Calculated properties

hybrid DFT (HSE06) predicts that Na5IO6 (C2/m) has a calculated band gap of 3.98 eV.
HSE06+D3 gives MgNiFeSnSe<sub>4</sub> (Pmm2) a calculated band gap of 0.00 eV.
HSE06 with spin-orbit coupling predicts that barium hexaboride (Pm-3m) (structure relaxed at the r²SCAN level) has a calculated band gap of 0.39 eV.
hybrid DFT (HSE06) gives C<sub>23</sub>H<sub>28</sub>N<sub>2</sub>O<sub>5</sub> (C2) a calculated band gap of 4.81 eV.
r2SCAN+rVV10 predicts that HgZnSb<sub>2</sub> (P2<sub>1</sub>/m) has a calculated band gap of 0.00 eV.
hybrid DFT (HSE06) predicts that PrScTeO<sub>6</sub> (P-31c) (remark: 4f levels left out) has a calculated band gap of 5.26 eV.
hybrid DFT (HSE06) gives C11H18N4S3 (P21) a calculated band gap of 3.35 eV.
GW (G0W0 from r2SCAN) predicts that Sr2CuInO3Te (P4/nmm) has a calculated band gap of 1.09 eV.
r2SCAN+rVV10 predicts that niobium tetrafluoride (I4/mmm) has a calculated band gap of 0.94 eV.
MS0 predicts that Sc<sub>8</sub>C<sub>2</sub>N<sub>2</sub>Se<sub>3</sub>S (C2/m) has a calculated band gap of 0.00 eV.
hybrid DFT (HSE06) gives BaCuPd2F8 (P-1) a calculated band gap of 3.22 eV.
DFT (LDA) gives Rb<sub>2</sub>BaCd<sub>2</sub>O<sub>4</sub> (C2/m) (in the Cs<sub>2</sub>BaCd<sub>2</sub>O<sub>4</sub> lattice) a calculated band gap of 1.24 eV.
RS-DDH gives C<sub>13</sub>H<sub>10</sub>N<sub>4</sub>Te<sub>5</sub> (C2) a calculated band gap of 2.51 eV.
DFT (r2SCAN) gives molybdenum mononitride (P6<sub>3</sub>/mmc) a calculated band gap of 0.00 eV. Experimentally, MoN (P63mc) has a band gap of 0 eV (a metal, no gap).
SCAN+rVV10 gives RbLiPtF<sub>6</sub> (P312) a calculated band gap of 3.41 eV.
r2SCAN+rVV10 predicts that RbMgHgBr<sub>5</sub> (C2/c) has a calculated band gap of 2.61 eV.